Interstitial H in Na3NdSc2Te6 [C2/m] (in the growth that favours it most) was studied in r2SCAN+rVV10 with HSE06 band edges (remark: further charges may be stable), where its energy of formation for net charge +1 with the electron chemical potential at the VBM equals 1.23 eV and its energy of formation for net charge -1 with the electron chemical potential at the VBM equals 2.48 eV. Within DFT (r2SCAN), MgMoO4 (magnesium molybdate) [P2/c] is found to have an E_hull of 62 meV/atom, an energy of cohesion of 5.55 eV atom⁻¹ and a ρ_calc of 4.18 g cm⁻³. Within MACE-MPA-0 (machine-learned potential), Ta2W3Ru4 [P-3m1] is found to have a G_VRH of 33.79 GPa, a Young's modulus (Voigt–Reuss–Hill average) of 96.99 GPa, a second-order elastic constant C11 of 356.8 GPa, a second-order elastic constant C12 of 230.0 GPa, a second-order elastic constant C13 of 174.3 GPa and a second-order elastic constant C33 of 378.4 GPa. Within DFT (r2SCAN), RbNH2SO3 [Pbca] is found to have a root-mean-square displacement of Rb along one axis at 298 K of 0.146 Å, a root-mean-square displacement of N along one axis at 298 K of 0.144 Å, a root-mean-square displacement of H along one axis at 298 K of 0.196 Å, a root-mean-square displacement of S along one axis at 298 K of 0.122 Å and a root-mean-square displacement of O along one axis at 298 K of 0.166 Å. Ba2SiTe4 [P21/m] was studied in r2SCAN+rVV10, where its net spin moment equals 0.00 μB/atom. SnSi10N14 [P21/m] was studied in hybrid DFT (HSE06), where its computed Eg (direct) equals 2.15 eV. Within r2SCAN shifted to the HSE06 gap, CmTeF [P4/nmm] is found to have a long-wavelength refractive index of 2.89, a high-frequency dielectric constant ε∞ of 8.35, an optical constant n at 589 nm of 3.41, a zero-frequency electronic birefringence Δn(0) of 0.270, a birefringence (λ = 589 nm) of 0.335 and a direct absorption onset at α = 1 μm⁻¹ of 1.71 eV. Within r2SCAN+rVV10, C7H2N4O4 [P21/c] is found to have an effective mass of electrons of 3.00 m₀. RhTiSbO6 [P42nm] was studied in r2SCAN, quasi-harmonic to first order, where its αV/3 at 300 K (r2SCAN) equals 3.8 10⁻⁶/K, its mean αL (r²SCAN, 300–1000 K) equals 5.2 10⁻⁶/K, its Grüneisen γ (300 K, r²SCAN) equals 0.92 and its constant-volume thermal pressure coefficient at 300 K from the r2SCAN functional equals 2.51 MPa/K. Within r2SCAN with spin–orbit coupling, p-type carriers in NbVO5 [Pnma] is found to have a thermoelectric power at 300 K and a carrier density of 1e+18 cm⁻³ of 679 uV/K, a thermoelectric power at 300 K and a carrier density of 1e+19 cm⁻³ of 480 uV/K, a thermoelectric power at 300 K and a carrier density of 1e+20 cm⁻³ of 284 uV/K and a thermoelectric power at 300 K and a carrier density of 1e+21 cm⁻³ of 105 uV/K. Within r2SCAN+rVV10, Tl2CaGeCl6 [R-3] is found to have a dNN(Ge–Cl) of 2.64 Å, a dNN(Ca–Cl) of 2.70 Å and a dNN(Tl–Cl) of 3.17 Å. Within r2SCAN0, RbCl2F [Cm] is found to have a computed max. energy gap near EF of 5.556 eV and a computed energy of the lowest unoccupied state relative to the highest occupied state of 5.556 eV. Within DFT (r2SCAN), Na3Pm2(BO3)3 [Amm2] is found to have a formation enthalpy of -2.86 eV atom⁻¹. Ti3NiPt2Ga2Al [Amm2] was studied in DFT (r2SCAN), where its maximum sphere-projected spin moment equals 0.40 Bohr magnetons. Within DFT (r2SCAN), Ni4GeSi3 [P21/m] is found to have a 3p orbital population per Si atom (occupied states) of 2.9 and an occupied Si 3p band centre relative to EF of -4.64 eV. Within DFT (r2SCAN), Ta6PtSn [Pm-3] is found to have a formation enthalpy of -0.22 eV atom⁻¹. P-type carriers in CoPS (cobalt phosphosulfide) [Pbca] was studied in HSE06 with spin–orbit coupling, where its thermoelectric power at 600 K and a carrier density of 1e+18 cm⁻³ equals 605 uV/K, its thermoelectric power at 600 K and a carrier density of 1e+19 cm⁻³ equals 407 uV/K, its thermoelectric power at 600 K and a carrier density of 1e+20 cm⁻³ equals 216 uV/K and its thermoelectric power at 600 K and a carrier density of 1e+21 cm⁻³ equals 78 uV/K. Within DFT (PBEsol), Ba4P2S [Cmce] is found to have a hole eff. mass (directional harmonic avg.) of 0.457 m₀ and a highest zone-center phonon frequency of the computed cell of 297.5 cm-1. NiZnGa2 [Cmcm] was studied in DFT (r2SCAN) (remark: metallic, and in good metals electrons carry most of the heat), where its ratio of bulk modulus to shear modulus equals 2.27, its longitudinal wave velocity equals 4.63 km s⁻¹, its shear-wave speed cs equals 2.44 km s⁻¹, its Debye sound velocity vD equals 2.73 km s⁻¹, its Debye temperature equals 337 K and its theoretical minimum κL equals 0.91 W m⁻¹ K⁻¹. Within r2SCAN+rVV10, BaAg5S4 [P-1] is found to have a B0 of 29 GPa. a film of crystalline HfScN2 on a-ZrO2, interfacial oxygen 7 nm⁻² was studied in DFT (r2SCAN) (remark: a learned potential made the glass; this method failed its lab check), where its effective workfunction Φ_eff equals 5.718 eV. Within TM, TiSe2 (titanium diselenide) [R-3m] is found to have a computed bandgap of 0.00 eV. Measurements on TiSe2 (1T, normal state (1x1x1), P-3m1) find a band gap of 0.08 eV (300 K, ARPES). K3Ba2F8 [Cmmm] was studied in DFT (r2SCAN), where its formation enthalpy equals -3.22 eV atom⁻¹. TiNi2Al3 [P4/mmm] was studied in DFT (r2SCAN), where its 3d orbital population per Ti atom (occupied states) equals 3.0, its occupied Ti 3d band centre relative to EF equals -1.35 eV, its 3d orbital population per Ni atom (occupied states) equals 9.0, its occupied Ni 3d band centre relative to EF equals -2.37 eV, its 3p orbital population per Al atom (occupied states) equals 2.4 and its occupied Al 3p band centre relative to EF equals -3.99 eV.